DFT results

Calculations on ordered Hf0.75Zr0.25C (I4/mmm, No. 139) with r²SCAN yield a cell volume per atom of 12.6 Å³ per atom. Calculations on CuEr2KSe4 (Cmcm, No. 63) with r²SCAN shifted to the HSE06 gap (remark: 4f levels left out) yield a calculated absorption onset energy minus bandgap of 0.49 eV, a direct absorption edge (α = 10 μm⁻¹) of 3.50 eV, an α at 589 nm (direct transitions only) of 0.14 per μm and a theoretical maximum power conversion efficiency of a 0.5 μm thick solar cell from direct absorption of 11.2 %. With r²SCAN, we obtain for MoCu3S4 (P-43m, No. 215) an orbital-resolved DOS at E_F for Cu 3d (eV⁻¹ per Cu atom) of 0.28, an orbital-resolved DOS at E_F for Mo 4d (eV⁻¹ per Mo atom) of 2.53 and an orbital-resolved DOS at E_F for S 3p (eV⁻¹ per S atom) of 0.44. With GW (G0W0 from r²SCAN), we obtain for Ga2B3N5 (Cm) a calculated lowest direct bandgap of 5.177 eV. With r²SCAN+rVV10, we obtain for Bi6TeO12 (R-3, No. 148) (at T = 300 K) a cutoff frequency for 50% of the phonon heat transport in 100 nm grains of 42 1/cm and a cutoff frequency for 90% of the phonon heat transport in 100 nm grains of 158 1/cm. Calculations on GaZnNi6 (P4/mmm, No. 123) with r²SCAN yield a 400–700 nm absorption cross section per volume of a sphere in water in the small-particle limit of 18 μm²/μm³ and a 700–1350 nm absorption cross section per volume of a sphere in water in the small-particle limit of 3.3 μm²/μm³. With r²SCAN+U, we obtain for Cr2Sr2O7 (C2/m, No. 12) an energy above the convex hull of 111 meV/atom and a theoretical density of 3.64 g/cm^3. With r²SCAN, we obtain for Zn2Mg4Ba (Cmmm, No. 65) a wavelength of the dip in reflectivity of 530 nm and a R at the reflectance dip of 66 %. With r²SCAN, we obtain for ScB12C2 (Imma, No. 74) an orbital-resolved DOS at E_F for Sc 3d (eV⁻¹ per Sc atom) of 0.60, an orbital-resolved DOS at E_F for B 2p (eV⁻¹ per B atom) of 0.026 and an orbital-resolved DOS at E_F for C 2p (eV⁻¹ per C atom) of 0.014. Calculations on Li3Sb2(PO4)3 (P21/c) with r²SCAN yield an E_form of -2.20 eV/atom. Calculations on MoIr (R-3m) with r²SCAN yield a cell volume per atom of 14.9 Å³ per atom. In experiments on MoIr (Pmma), the volume is 14.64 Å³/atom (diffraction). Calculations on Mo2MnO8 (P-1, No. 2) (at T = 300 K) with r²SCAN+U+rVV10 yield a 50% thermal conductivity accumulation frequency of 60 1/cm and a 90% thermal conductivity accumulation frequency of 197 1/cm.